DFT results

Formula	Space group	Case	Theory	Result	measured
KBa2ScS4	#65	start: HSE06	derived from G₀W₀@HSE06	G₀W₀ quasiparticle gap opening relative to HSE06 0.88 eV	-
LiBaBi	#62	-	hybrid DFT (HSE06)	computed smallest direct gap 0.94 eV	-
Rb3Fe2Br2Cl7	C2/m	transition: Néel	r²SCAN+U+rVV10 fit to orders, Monte Carlo	T_N (fit to magnetic configurations) 157 K	-
Cu4TiS4	#121	-	r²SCAN+D4	cell volume per atom 16.9 Å³/atom	-
PtRu3	#47	-	DFT-PBEsol	resistivity ρ at 300 K 10.4 μΩ cm	-
Mg6Ga2Sn	P-62m	-	DFT (r2SCAN)	cell volume per atom 21.7 Å³/atom	-
BaCuSi2P3	#11	-	DFT (r2SCAN)	cell volume per atom 21.8 Å³/atom	-
TiMnCuBe3	R3m	transition: Curie	r²SCAN linear response, Monte Carlo	Curie point from linear-response theory 1329 K	-
TlMo2N4	#82	-	DFT (r2SCAN)	cell volume per atom 20.9 Å³/atom	-
RbAuSnPo3	#103	-	r²SCAN+rVV10	bulk modulus 17 GPa	-
Co2Pd2Pt	#139	-	DFT (r2SCAN)	cell volume per atom 13.6 Å³/atom	-
GaBP2	#156	-2% biaxial strain in the (0001) plane	DFT-PBEsol	computed E_gap 0.00 eV	-
layered LiNbO2	-	-	PET-MAD-S 1.6 (machine-learned potential)	cell volume per atom 9.6 Å³/atom	volume = 9.66 Å³/atom (diffraction)
Zr4Sb2H	#139	-	DFT (r2SCAN)	density 7.35 g cm⁻³; energy relative to competing phases 3 meV per atom; atomisation energy per atom 5.05 eV per atom; DOS at the Fermi level 0.34 per eV per atom	-
EuMg(SO4)2	#147	-	DFT (r2SCAN)	density 4.05 g cm⁻³; energy relative to competing phases 7 meV per atom; atomisation energy per atom 4.94 eV per atom	-
SrCa8P	#164	-	DFT (r2SCAN)	cell volume per atom 42.4 Å³/atom	-
ZrGeSi	#63	-	DFT (r2SCAN)	r2SCAN resistivity of a square wire of width 8 nm at 300 K 42.4 μΩ cm	-
AuAg2Sb	#156	-	RPBE	ΔE_f 0.11 eV per atom	-
Cs2WSe4	I41/a	-	DFT (r2SCAN)	density 3.18 g cm⁻³; energy relative to competing phases 58 meV per atom; atomisation energy per atom 3.78 eV per atom	-
Cs2PbVCl6	#225	-	DFT-PBE	cell volume per atom 31.2 Å³/atom	-
AuCu2	#227	-	LAK	N(E) within ~0.2 eV of E_F 0.306 states/eV per atom	-
K3OI	Pm-3m	-	DFT-PBEsol	ΔE_f -1.34 eV per atom	-
Cd2SiS4	#121	-	DFT (r2SCAN)	electron DOS mass 0.26 m_e; smallest principal value of the conduction-band effective mass tensor 0.25 m_e; effective electron mass m_n* in the direction of largest mass 0.32 m_e; splitting between the lowest and next conduction bands at the conduction band minimum 1.64 eV; density of states effective mass of holes m_dh 1.45 m_e; effective hole mass m_h* along the direction of smallest mass 0.74 m_e	-
Ca2N	#166	at 1 GPa	DFT-PBE	resistivity–mean free path product in the basal plane 21.73 10⁻¹⁶ Ω m²; out-of-plane (c-axis) ρλ product 226.0 10⁻¹⁶ Ω m²	-
MnAs2O6	#162	double counting: following, kelvin: 600	PBEsol+DMFT at 600 K, paramagnetic	paramagnetic bandgap E_g calculated with DMFT 3.2 eV; maximum persistent local magnetic moment along one axis in the paramagnetic state (DMFT) 4.9 μB; largest instantaneous local magnetic moment along one axis from DMFT 4.88 μB	-
Ag3Sb	#194	-	DFT-PBEsol	density 9.91 g cm⁻³; DOS at the Fermi level 0.26 per eV per atom	Ag3Sb (dyscrasite, Pmm2): density = 9.74 g/cm³
Mg3Cu2Sn3	Imm2	compare: mixture	DFT-PBEsol	volume calculated with the PBEsol functional 21.28 Å³/atom; E_f (PBEsol) -0.124 eV per atom	-
BaZr(BO3)2	#148	-	PET-OMAD, quasi-harmonic to first order (on a structure that the potential relaxed and DFT didn't)	α_L (directional avg., 300 K, ML potential) 9.9 ×10⁻⁶ K⁻¹; MLIP-predicted coefficient of thermal expansion α_a at 300 K -5.7 ×10⁻⁶ K⁻¹; coefficient of thermal expansion in the b direction at 300 K calculated with a machine learning interatomic potential -5.7 ×10⁻⁶ K⁻¹; linear thermal expansion coefficient α_c at 300 K calculated with a machine learning interatomic potential 41.0 ×10⁻⁶ K⁻¹	-
MnPdAs	#189	-	DFT (r2SCAN)	saturation magnetisation μ_0M_s 0.98 T; absolute value of the spin polarization at E_F 75 %	-
MgZnNBr	#62	-	hybrid DFT (HSE06)	computed E_gap 3.85 eV	-
PbFCl-type BaFCl	-	at 1.5 GPa	HSE06@PBE	computed E_gap 6.77 eV	-
HoGa2	#191	-	DFT (r2SCAN)	resistivity ρ at 300 K 30.3 μΩ cm	-